orthorhombic ZrCo6Ga6 (Immm) by r²SCAN → plasma frequency 1.26 eV, rms Fermi velocity 1.94 ×10⁵ m/s, resistivity times mean free path 66.0 ×10⁻¹⁶ Ω m², lowest plasma frequency 0.92 eV, highest plasma frequency 1.64 eV, resistivity times mean free path along best axis 39.7 ×10⁻¹⁶ Ω m²
rhombohedral ZnInAsSe (R3m) by r2SCAN+rVV10 → isochoric specific heat at 298 K 0.284 J/(g K)
α-germanium monoselenide (Pnma), selenium-site oxygen (O_Se) by HSE06 → transition level above valence band (0/-2) 1.31 eV, transition level below conduction band (0/-2) 0.06 eV
hexagonal Zr5NiSb3 (P6_3/mcm) by r²SCAN → thermal expansion at 300 K (a) 6.5 ppm/K, thermal expansion at 300 K (b) 6.5 ppm/K, thermal expansion at 300 K (c) 16.9 ppm/K
hawleyite (cadmium(II) sulfide) by B3LYP → isotropic shear modulus 19.4 GPa, isotropic Young's modulus 52.0 GPa, isotropic Poisson's ratio 0.337, elastic constant C11 68.3 GPa, elastic constant C12 45.7 GPa, elastic constant C13 45.7 GPa [measured: CdS (P63mc): Young's modulus = 41 GPa (polycrystal, 298 K); CdS (hexagonal, P63mc): shear modulus = 15 GPa (293 K, polycrystal average from single-crystal data), Poisson's ratio = 0.38 (293 K, polycrystal average from single-crystal data)]
trigonal KAcCr2O8 (P-3m1) by r²SCAN → mean Bader basin volume (K) 20.7 Å³, mean Bader basin volume (Cr) 7.3 Å³, mean Bader basin volume (Ac) 23.8 Å³, mean Bader basin volume (O) 19.4 Å³
cubic KMoO3 (Pm-3m) by r²SCAN → lowest plasma frequency of any direction 5.11 eV, highest plasma frequency of any direction 5.11 eV, plasma frequency along a 5.11 eV, plasma frequency along b 5.11 eV, plasma frequency along c 5.11 eV, root-mean-square Fermi velocity 7.47 10⁵ m/s
rhombohedral FeAu (R-3m), ferromagnetic by r²SCAN → density of states within about 0.4 eV of the Fermi level 0.819 states/eV per atom, spin polarisation near the Fermi level -67.77 %, largest spin moment on one atom 3.120 μB [measured: FeAu (P4/mmm): ordered moment = 2.5 μB (film, for Fe)]
monoclinic LaY3O6 (C2) by r²SCAN → elastic constant (C44) 64.3 GPa, elastic constant (C55) 47.8 GPa, elastic constant (C66) 65.3 GPa, elastic constant (C15) 1.6 GPa, elastic constant (C25) 0.9 GPa, elastic constant (C35) 1.4 GPa
Bi(SO4)F (C2/m), holes by r2SCAN+SOC → Seebeck coefficient at 600 K (doping 1e+18 per cm³) 742 μV/K, Seebeck coefficient at 600 K (doping 1e+19 per cm³) 544 μV/K, Seebeck coefficient at 600 K (doping 1e+20 per cm³) 346 μV/K, Seebeck coefficient at 600 K (doping 1e+21 per cm³) 149 μV/K
SrSbF7 (P-1), at 300 K by r²SCAN → frequency below which heat is carried (50%) 35 cm-1, frequency below which heat is carried (90%) 180 cm-1
orthorhombic Cu4Ge (Imma) by r²SCAN → states at the Fermi level 0.29 per eV per atom